DFT results

As measured, SnO2 (P42/mnm) has a volume of 11.92 Å³/atom (diffraction). α-PbO2-type SnO2 in Pbcn was studied in HSE06 hybrid DFT, where its volume equals 12 Å³/atom.

Si3GeSn2 in I-4m2 (+3% (001) biaxial strain) was studied in DFT-LDA, where its energy relative to the unstrained cell equals 15.16 meV/atom and its mean in-plane stress, positive in tension equals 3.119 GPa.

Within GGA-PBEsol, LuLi2GaS4 in I-4 is found to have an elastic Debye temperature of 221.9 K.

TiNbV4 in F-43m was studied in r²SCAN+SOC, where its density of states within about 0.4 eV of the Fermi level equals 1.661 states/eV per atom.

Within r2SCAN meta-GGA, Mn2NiN in P63/mmc is found to have a resistivity times mean free path along worst axis of 21.6 ×10⁻¹⁶ Ω m².

infinite-layer NdNiO2 (201) was studied in r2SCAN meta-GGA, where its work function equals 2.2 eV.

Within r2SCAN meta-GGA, CaMg2Ga10 in Fmmm is found to have a nearest neighbours (Ga–Ga) of 2.67 Å, a nearest neighbours (Mg–Ga) of 2.82 Å and a nearest neighbours (Ca–Ga) of 3.24 Å.

chalcopyrite CdSnAs2 in I-42d was studied in r2SCAN meta-GGA, where its volume equals 28 Å³/atom.

Sr2NiPdO5 in Cmc21 was studied in r²SCAN+U, where its electrons per atom (filled shells, Ni 3d) equals 8.2, its band centre from the valence band top (filled shells, Ni 3d) equals -3.36 eV, its electrons per atom (filled shells, Pd 4d) equals 8.0, its band centre from the valence band top (filled shells, Pd 4d) equals -4.21 eV, its electrons per atom (filled shells, O 2p) equals 5.1 and its band centre from the valence band top (filled shells, O 2p) equals -2.79 eV.

Within r²SCAN+rVV10, Sr(OH)Br·4H2O in P-1 is found to have a calculated least direct gap of 4.65 eV.

hexagonal Cd (0001)/trigonal HfSe2 (0001) was studied in r²SCAN+rVV10, where its shortest distance across equals 2.97 Å and its interface dipole equals -1.12 eV.

Ba2AlOsO6 in Fm-3m was studied in r2SCAN meta-GGA, where its distance to the next valence band of its spin equals 0.39 eV.

TaCoAl2 in P4/mmm was studied in r2SCAN meta-GGA, where its shear modulus equals 110 GPa, its Young's modulus equals 270 GPa, its Poisson ratio equals 0.23, its density equals 8.78 g/cm³, its hydrostatic bulk modulus equals 170 GPa and its universal anisotropy index equals 0.30.

Within HSE06 hybrid DFT, TiCuZnAl in F-43m is found to have a density of states within about 0.2 eV of the Fermi level of 0.356 states/eV per atom, a mean Fermi velocity of 4.777 10⁵ m/s, a shear modulus (Hill average) of 49.41 GPa, a Young's modulus (Hill average) of 130.8 GPa, an elastic constant C11 of 154.3 GPa and an elastic constant C12 of 108.2 GPa.

CdSbO2Cl in P21/m was studied in r²SCAN+D4, where its volume equals 18 Å³/atom.

Within r2SCAN meta-GGA, a neutral missing Ga atom in ordered In0.25Ga0.75N in P-43m (Ga-rich) is found to have a formation energy of 7.2 eV.